With r2SCAN+rVV10, we obtain for C13H9ClF5N in Pc a mean Bader basin volume (C) of 9.9 Å³, a mean Bader basin volume (H) of 5.5 Å³, a mean Bader basin volume (N) of 10.8 Å³, a mean Bader basin volume (Cl) of 36.0 Å³ and a mean Bader basin volume (F) of 15.2 Å³.
Calculations on the P2_1/c MoO2 (10-1)/Fm-3m HfO2 (110) interface, coincidence cell 3 with r2SCAN+rVV10 with HSE06 band edges (remark: this method failed a lab check: a barrier's change between two metals on one substrate) yield an electron barrier of 2.54 eV and a hole barrier of 2.89 eV.
With r2SCAN, we obtain for the (001) face of EuRuSi2 in P2_1/m a work function of 4.02 eV.
Calculations on Sn2SeTe in Pmc2_1 with optB88-vdW yield a volume of 31.9 Å³ per atom.
Calculations on YIr3B2 in P6/mmm with AM05+U yield a calculated band gap of 0.00 eV.
With r2SCAN, we obtain for V3NiIr2 in Cmmm a calculated band gap of 0.00 eV.
With r2SCAN0, we obtain for strontium hexaferrite (SrM) a formation energy of -2.14 eV per atom.
Calculations on Ca6Bi3P in P2_1/c with r2SCAN+rVV10 shifted to the HSE06 gap yield a refractive index at 589 nm (at 4° from a) of 3.80, a refractive index at 589 nm (along b) of 4.09 and a refractive index at 589 nm (nearly perpendicular to the ab plane) of 4.11.
Calculations on W2IrRh in Pmm2 with r2SCAN yield a density of states within about 0.2 eV of the Fermi level of 0.654 states/eV per atom, a mean Fermi velocity of 5.541 10⁵ m/s, a Drude plasma energy (mean over directions) of 6.576 eV and a resistivity times mean free path, ρλ (mean over directions) of 7.381 10⁻¹⁶ Ω m².
With r2SCAN, we obtain for TaVGe in P4/nmm a plasma frequency of 3.48 eV, a rms Fermi velocity of 3.93 ×10⁵ m/s, a resistivity times mean free path of 17.0 ×10⁻¹⁶ Ω m², a lowest plasma frequency of 3.35 eV, a highest plasma frequency of 3.74 eV and a resistivity times mean free path along best axis of 15.5 ×10⁻¹⁶ Ω m².
Calculations on the (112) face of OsIr2Al2Ge5 in I4/mmm with r2SCAN yield a work function of 4.56 eV.
Calculations on GdScO2 in R-3m (at a pressure of 12 GPa) with r2SCAN50 yield a largest spin moment on one atom of 6.851 μB.
With r2SCAN+U, we obtain for the (010) face of NiCrO4 (nickel(II) chromate) in Cmcm (terminated by 2 O over Cr, from the bulk band edges) a surface ionization energy of 8.83 eV.
With PBEsol, we obtain for a Ba-for-Cs substitution in Cs2PdF4 in P4/mmm (substituted fraction x = 1/8) a substitution energy of -2.05 eV.
Calculations on ZrTa2Pd9 in I4/mmm with r2SCAN yield an interband ε2 (3 eV) of 30 and an interband ε2 (5 eV) of 10.
Calculations on amorphous Al25.9Si6.9Bi5.8O61.4 with r2SCAN+rVV10 (remark: a learned potential made the glass) yield a density of 4.18 g/cm³.
With r2SCAN + spin-orbit coupling, we obtain for CaY2Se4 in Cmcm a r2SCAN gap with the coupling of 1.26 eV.
Calculations on amorphous Ta0.7Dy0.3O2.2 on GaN with r2SCAN with hybrid band edges (remark: a learned potential made the glass; 4f levels left out) yield a hole barrier of 1.133 eV.
Calculations on positive charge carriers (holes) in CsLiSO4 (lithium caesium sulphate) in Pnma with HSE06 + spin-orbit coupling yield a Seebeck coefficient at 300 K (doping 1e+18 per cm³) of 711 μV/K, a Seebeck coefficient at 300 K (doping 1e+19 per cm³) of 513 μV/K, a Seebeck coefficient at 300 K (doping 1e+20 per cm³) of 315 μV/K and a Seebeck coefficient at 300 K (doping 1e+21 per cm³) of 130 μV/K.
With PBE, we obtain for spinel zinc chromite (remark: without LO-TO splitting) a highest zone-center phonon of 645 cm⁻¹. In experiments on it, the highest zone-centre phonon is 688 cm⁻¹ (cubic spinel, single crystal, 300 K, Raman scattering).
Calculations on RhAgPtNiAl4 in Pmmm with PET-OMat-S (machine-learned potential) yield a formation energy of -0.66 eV per atom.
With r2SCAN+rVV10, we obtain for La2GeTe4 in Pbam a density of 6.11 g/cm³, an energy above competing phases of 131 meV/atom and a cohesive energy of 4.49 eV/atom.
With r2SCAN+rVV10, we obtain for BiSe2 (bismuth diselenide) in C2/m a vibrational free energy (50 K) of 19 meV/atom, a vibrational free energy (100 K) of 12 meV/atom, a vibrational free energy (200 K) of -18 meV/atom, a vibrational free energy (298 K) of -59 meV/atom, a vibrational free energy (600 K) of -229 meV/atom and a vibrational free energy (1000 K) of -514 meV/atom.
With r2SCAN+rVV10, we obtain for Ba5P4 in Cmce an energy above hull of 0.0 meV/atom, a cohesive energy of 4.10 eV/atom and a density of 4.63 g/cm³.